First-principles data

MACE-MPA-0 (machine-learned potential) run on Na4NiPtSe4 [Cm] finished: E_form = -0.79 eV per atom
AM05 run on Pd3In7 [Im-3m] (remark: doubtful: it includes the strain energy of another functional's geometry) finished: E_form = -0.37 eV per atom; vs experimental value: formation enthalpy = -430 kJ/mol (at 300 K, by direct drop calorimetry)